First-principles data

Formula & Symmetry & Case & Method & Result & observed \\
\hline
TaCoSi & F-43m & temperature: 300, bands: hse06, carriers: holes, doping: 19 & strained cells' stresses (r2SCAN) & longitudinal elastic modulus (AMSET input) 387 GPa & - \\
FrCrV2O7 & P2/c & - & r2SCAN+U shifted to the HSE06 gap & refractive index (589 nm, 48° from c) 2.11; principal refractive index at 589 nm (38° from a) 2.20; n (E ∥ b, λ = 589 nm) 2.31 & - \\
SiSeS & Ima2 & - & DFT (r2SCAN) & powder d_eff 1.57 pm/V; maximum SHG coefficient d for parallel pump and harmonic polarizations 3.04 pm/V; Miller δ 0.043 pm/V & - \\
SrCaSi & Pnma & chromium at the calcium position & r2SCAN with HSE06 band edges & no. of unpaired e⁻ (charge +2) 2; no. of unpaired e⁻ (charge +1) 3; no. of unpaired e⁻ (charge 0) 4; no. of unpaired e⁻ (charge -1) 5 & - \\
Hf3NiPd3As4 & Pm & at 300 K & DFT (r2SCAN) & cutoff frequency for 50% of the phonon heat transport in 100 nm grains 49 cm-1; cutoff frequency for 90% of the phonon heat transport in 100 nm grains 95 cm-1 & - \\
Sc2VAlN & P4/mmm & - & DFT-PBEsol & elastic stiffness constant C13 80.45 GPa; elastic stiffness constant C33 327.9 GPa; elastic stiffness constant C44 94.57 GPa; maximum site-projected spin moment 0.632 μB; orientationally averaged unscreened plasma frequency 2.925 eV; in-plane Drude plasma frequency 2.751 eV & - \\
layered perovskite Na2La2Ti3O10 & - & - & DFT (r2SCAN) & splitting of the top two valence bands 0.00 eV & - \\
zinc(II) sulfide (ZnS) & P3m1 & +0.8% biaxial strain in the (0001) plane & HISS & calculated band gap E_g 3.90 eV & unstrained ZnS (sphalerite, F-43m): band gap = 3.6 eV (at Γ) \\
delta′-NbN & P63/mmc & Hf substituting for Nb, 1 in 18 & DFT-PBEsol & average DOS within approximately ±0.4 eV of the Fermi level 0.239 states/eV per atom & - \\
C2H6ClN5O4 & P-1 & - & r2SCAN+rVV10 & N 2p electron count per atom (filled states) 3.6; barycentre of the filled part of the N 2p band referenced to the valence band edge E_v -5.84 eV; Cl 3p electron count per atom (filled states) 1.4; barycentre of the filled part of the Cl 3p band referenced to the valence band edge E_v -9.09 eV & - \\
SrMgPtGa2 & Imm2 & - & DFT (r2SCAN) & average Bader charge of Sr 1.39 e; average Bader charge of Mg 1.50 e; average Bader charge of Pt -1.87 e; average Bader charge of Ga -0.51 e & - \\
HfWMn4 & F-43m & - & DFT (r2SCAN) & volume 14.7 Å³ per atom & - \\
CeI3Br & Cmcm & - & r2SCAN+rVV10 & average Bader charge of Ce 1.88 e; average Bader charge of I -0.46 e; average Bader charge of Br -0.51 e & - \\
NbWB3 & Cmcm & - & Ziman's formula (on r2SCAN's electron-phonon coupling, with PBEsol's spin-orbit correction) & temperature coefficient of the phonon-limited resistivity at 300 K (r2SCAN, with any spin-orbit correction) 0.413 % per K & - \\
zircon-type erbium vanadate & - & - & DFT (r2SCAN) & elastic shear modulus 57.5 GPa; E 153 GPa; lateral contraction ratio ν 0.33; crystal density 6.03 g/cm^3; incompressibility K 148 GPa; universal anisotropy 2.2 & bulk modulus = 134 GPa (single crystal, single-crystal XRD in helium) \\
Nb3Fe8Cu & R3m & - & r2SCAN with spin–orbit coupling & net spin magnetization 1.15 T & - \\